Simulation summary

Crystal  Space group  System  Functional  Remark  Result  observed
glassy Al2O3-doped SiO2 (17.6 mol% Al2O3)  -  -  r2SCAN+rVV10  a learned potential made the glass; this method failed its lab check; its conductivities tend to be low  Allen-Feldman thermal conductivity (600 K) 1.18 W/(m K)  -
TeAsBr  C2/m  -  rev-vdW-DF2  -  volume 28.6 Å³ per atom  -
SrY2O4(100) covered by La2O2Te(101)  -  -  r2SCAN+rVV10  -  work of separation 0.984 J/m²; shortest distance across 2.30 Å; interface dipole -0.0335 eV  -
Ba2CrO3Cl  P4/nmm  -  r2SCAN+U  -  largest spin moment within a sphere 2.32 μB  -
MgZn2Se3  Cc  Zn self-interstitial (Zn_{i})  r2SCAN with HSE06 band edges  further charges may be stable  transition level above valence band (+2/0) 2.07 eV; transition level below conduction band (+2/0) 0.72 eV  -
Cs2SiIBr5  I4mm  -  r2SCAN+rVV10 shifted to the HSE06 gap  -  computed onset above band gap 0.53 eV; onset of direct absorption at 10 per μm 4.02 eV; direct absorption at 589 nm 0.14 per μm; efficiency of an ideal solar cell 0.5 μm thick by direct absorption 10.9 %  -
Ta2MoC3  Immm  (001) slab  r2SCAN meta-GGA  -  work function 3.93 eV  -
RbSrHgBi  F-43m  -  HSE06 hybrid DFT  -  computed least direct gap 1.22 eV; computed band gap with spin-orbit coupling 0.70 eV; computed least direct gap with spin-orbit coupling 0.70 eV  -
Ba2ZnHfS5  Cmc21  for T = 300 K  r2SCAN+rVV10  -  frequency below which heat is carried in 100 nm grains (50%) 46 cm-1; frequency below which heat is carried in 100 nm grains (90%) 108 cm-1  -
RbLi2As  R-3m  -  vdW-DF2  without LO-TO splitting  top optical phonon 400 cm⁻¹  -
Cs4AuBr2Cl  P2/m  -  r2SCAN+rVV10  -  volume 45.2 Å³ per atom  -
PtAg2Cu3  Pmmm  (110) slab, 8.8 Å thick film  r2SCAN+SOC  -  work function 4.79 eV  -
Bi2Mg8Te5  P3m1  (0001) surface  r2SCAN+rVV10  may be polar  surface energy 0.48 J/m²  -
Pd3P2S8  P-3m1  vanadium atom occupying a Pd lattice site, at the chemical potential limit most favorable to the defect  r2SCAN+rVV10 with HSE06 band edges  -  formation energy with Fermi level in mid gap 1.41 eV  -
CsBiGeTe3  P21/m  -  r2SCAN+rVV10  -  mean electron mass 0.31 electron masses  -
niocalite Ca7NbSi4O17F  -  -  r2SCAN meta-GGA  -  volume 13.1 Å³ per atom  volume 13.07 Å³/atom (diffraction)
Zn3PBr2F  Pm  -  r2SCAN+rVV10  -  mean electron mass 0.28 electron masses  -
MgBe2S3  Cc  electrons  HSE06 + spin-orbit coupling  -  highest power factor over relaxation time (300 K) 5.8 ×10¹⁰ W/(m K² s); highest power factor over relaxation time (600 K) 20 ×10¹⁰ W/(m K² s); highest power factor over relaxation time (900 K) 37 ×10¹⁰ W/(m K² s)  -
Y2(CN2)3  R-3c  Mg atom occupying an Y lattice site (MgY), host decomposition products as atomic reservoirs  r2SCAN with HSE06 band edges  further charges may be stable  formation energy with Fermi level in mid gap 1.45 eV  -
Gd4Hf3O12  P-1  -  r2SCAN meta-GGA  -  shear modulus 76.5 GPa; Young's modulus 200 GPa; Poisson ratio 0.31; density 8.83 g/cm³; hydrostatic bulk modulus 169 GPa; universal anisotropy index 0.26  -
CeMnO(AsO4)  C2/c  -  r2SCAN+U  -  energy above hull 160 meV/atom; density 4.28 g/cm³  -
La2AgAu3Si4  P-4m2  -  r2SCAN meta-GGA  -  plasma frequency 4.04 eV; rms Fermi velocity 6.49 ×10⁵ m/s; resistivity times mean free path 21.4 ×10⁻¹⁶ Ω m²; lowest plasma frequency 2.97 eV; highest plasma frequency 4.47 eV; resistivity times mean free path along best axis 17.7 ×10⁻¹⁶ Ω m²  -
TiNiCl6  P-31m  -  PBEsol+DMFT  -  largest lasting moment of a d shell in the paramagnet 1.812 μB; largest instantaneous moment of a d shell 1.873 μB  -
Li2HfTiRhIrGeSi  R3m  temperature: 300  Boltzmann equation in PET-OMat, on a structure that the potential relaxed and DFT didn't  -  mean lattice thermal conductivity at 300 K by the Boltzmann equation in a learned potential 8.97 W/(m K); lattice thermal conductivity in its best direction at 300 K by the Boltzmann equation in a learned potential 10.21 W/(m K); lattice thermal conductivity in its worst direction at 300 K by the Boltzmann equation in a learned potential 6.48 W/(m K); ratio of the best direction's lattice thermal conductivity to the worst's at 300 K by the Boltzmann equation in a learned potential 1.57; mean lattice thermal conductivity with one isotope of each element at 300 K by the Boltzmann equation in a learned potential 9.16 W/(m K); mean width of the phonons, as a share of their frequency, at 300 K by the Boltzmann equation in a learned potential 0.59 %  -
cadmium ferrite (CdFe2O4)  -  for T = 600 K  r2SCAN+U  -  lattice thermal conductivity 4.9 W/(m K); isotopically pure lattice thermal conductivity 4.9 W/(m K); lattice thermal conductivity in 100 nm grains 3.5 W/(m K); lattice thermal diffusivity 1.5 mm²/s; isochoric heat capacity 3.27 MJ/(m³ K); heat capacity weighted anharmonic linewidth percent of frequency 5.8  -
K2TcOCl5  Pnma  -  r2SCAN+rVV10  -  nearest neighbours (Tc–O) 1.63 Å; nearest neighbours (Tc–Cl) 2.37 Å; nearest neighbours (K–Cl) 3.16 Å  -
amorphous Si50Sr32Zr18 oxynitride with 35% N  -  -  r2SCAN+rVV10  a learned potential made the glass  density 3.928 g/cm³; Young's modulus 93.929 GPa; mean coordination of the cations 5.254; mean bond length 2.183 Å; formation energy -2.537 eV/atom  -
In2UCl4F2  C2/m  -  HSE06 hybrid DFT  -  computed band gap 3.42 eV  -
V2Pd5Pt5  C2/m  -  r2SCAN meta-GGA  -  states at Fermi level with spin-orbit coupling 0.98 per eV per atom  -
C9H6AuClN3PS3  P-1  -  r2SCAN+rVV10  -  hole mass (at 8° from [110]) 10 m_e; hole mass (at 16° from c) 30 m_e  -
ScCoPdGa  F-43m  -  r2SCAN meta-GGA  -  interband ε2 (3 eV) 9.5; interband ε2 (5 eV) 10  -
InAl4P5  I-4m2  -  DFT (PBEsol)  -  lowest optical phonon at the zone centre (negative if imaginary) 68.58 cm⁻¹; mean electronic relative permittivity 8.758; long-wavelength refractive index (mean over directions) 2.959  -